Calculated properties

PBEsol predicts that BeHgZn2S4 (I-42m) has a frequency of the lowest Γ-point optical mode (negative values denote imaginary frequencies) of 60.38 cm^-1, an average ε∞ of 6.781, a directionally averaged long-wavelength refractive index of 2.604 and a Δn (ne − no) of -0.110.
HSE06 predicts that the point defect Clᵢ in a-Sc₂O₃ (remark: this method missed its lab check; a learned potential made the glass; only 2 of 6 sites gave a value) has a std. dev. over sites, vertical level vs. VBM, -1 → 0 of 0.16 eV.
r²SCAN predicts that Au₂CuSr₂ (C2/m, #12) has a lightness in the CIE L*a*b* color space of 77, an a* of 1, a CIELAB b* of 7 and a CIE 1976 a,b chroma of 7.
r²SCAN gives tetragonal ADA (NH₆AsO₄) an average net Bader charge per N atom of -1.14 e, an average net Bader charge per H atom of 0.55 e, an average net Bader charge per As atom of 2.82 e and an average net Bader charge per O atom of -1.25 e.
r²SCAN gives Na2TiWO6 (P4mm) a mean atomic volume of 11.6 Å3/atom.
r²SCAN gives Ga₂PtRh₃ (P-3m1, #164) (on the lattice of Rh3NiGa2) a frequency of the lowest Γ-point optical mode (negative values denote imaginary frequencies) of 112.5 cm^-1.
r²SCAN predicts that Au₂CaBaGe₂ (P-3m1, #164) has an interband contribution to ε2 at 3 eV of 9.8 and an interband contribution to ε2 at 5 eV of 6.1.
HSE06 predicts that Ni₂HfP₂ (I4/mmm, #139) has a frequency of the lowest Γ-point optical mode (negative values denote imaginary frequencies) of 126.3 cm^-1.
r²SCAN predicts that a (100)-oriented surface of IrCoTaMg (F-43m, #216) (half a layer of CoIr termination above MgTa) has an azimuthally averaged tensile surface stress of 1.5 N/m.
r²SCAN predicts that NiCrHf₂ (P4/mmm, #123) has a Hf-5d N(EF) per eV per Hf atom of 0.63, a Cr-3d N(EF) per eV per Cr atom of 0.88 and a Ni-3d N(EF) per eV per Ni atom of 0.62.
r²SCAN gives Al₂Co₇Y₃ (R-3m, #166) a number of 4d electrons per yttrium atom in filled states of 2.3, an occupied Y 4d band centre relative to EF of -2.31 eV, a number of 3d electrons per cobalt atom in filled states of 7.8, an occupied Co 3d band centre relative to EF of -2.23 eV, a number of 3p electrons per aluminum atom in filled states of 2.4 and an occupied Al 3p band centre relative to EF of -3.34 eV.
r2SCAN+rVV10 gives C₁₃H₈Br₃CuN₂O (Pc, #7) a convex hull distance ΔE_hull of 287 meV atom⁻¹, an energy of cohesion of 5.07 eV per atom and a theoretical density of 2.53 g cm⁻³.
HSE06 predicts that TlNO₂ (P3₁21, #152) has a conduction-band effective mass of 1.04 m₀.
r²SCAN predicts that Ga₃O₃N (Pm, #6) has an average net Bader charge per Ga atom of 1.88 e, an average net Bader charge per O atom of -1.33 e and an average net Bader charge per N atom of -1.66 e.
r²SCAN predicts that Cu₂PtLa (R3m, #160) has an interband contribution to ε2 at 0.5 eV of 85, an interband contribution to ε2 at 0.75 eV of 61, an interband contribution to ε2 at 1 eV of 32, an interband contribution to ε2 at 1.25 eV of 22, an interband contribution to ε2 at 1.5 eV of 21 and an interband contribution to ε2 at 2 eV of 18.
r2SCAN+rVV10 gives C₁₅H₁₀BBrF₂N₂ (P-1, #2) a convex hull distance ΔE_hull of 249 meV atom⁻¹, an energy of cohesion of 5.36 eV per atom and a theoretical density of 1.81 g cm⁻³.
r2SCAN+rVV10 gives the ZrC (100)–ML MoTe₂ interface an unrelaxed interfacial cleavage energy of 0.515 J/m2, an equilibrium interlayer distance deq of 3.312 Å, a contact work function of 4.007 eV and a vacuum level change (sheet-covered minus bare surface) of 0.041 eV.
r2SCAN+U gives NiCeRbF₆ (P-31c, #163) a calculated band-gap energy of 2.29 eV.
r²SCAN gives InPd₂ (Pnma, #62) an elastic tensor component C11 of 213 GPa, an elastic tensor component C12 of 124 GPa, an elastic tensor component C13 of 84.9 GPa, an elastic tensor component C22 of 183 GPa, an elastic tensor component C23 of 138 GPa and an elastic tensor component C33 of 231 GPa.
vdW-DF-cx predicts that the (110) surface of HfIrCoAl (F-43m) (4.3 Å film) has an electronic DOS in a window of about ±0.2 eV centered on the Fermi energy of 0.555 states/eV per atom and a largest local magnetic moment (spin contribution) of 0.000 μB.
r²SCAN gives V₄SrO₉ (P4/n, #85) a shear modulus G of 39 GPa and a Young's modulus of elasticity of 95 GPa.
r²SCAN gives ScLiP₂O₇ (P2₁, #4) a refractive index for light polarized at θ = 11° from z and φ = 0° from x of 1.614, a refractive index for polarisation parallel to the b-axis of 1.635 and a refractive index for light polarized at θ = 79° from z and φ = 180° from x of 1.651.
r2SCAN+rVV10 predicts that C₄₄H₃₀N₄ (P-1, #2) has a ΔE(VB1–VB2) of 0.36 eV.
r2SCAN+rVV10 predicts that BaNa₂Si₂O₆ (P2₁, #4) has a mean atomic volume of 13.8 Å3/atom. In the lab, BaNa2Si2O6 (P21) shows a volume of 14.02 Å³/atom (diffraction).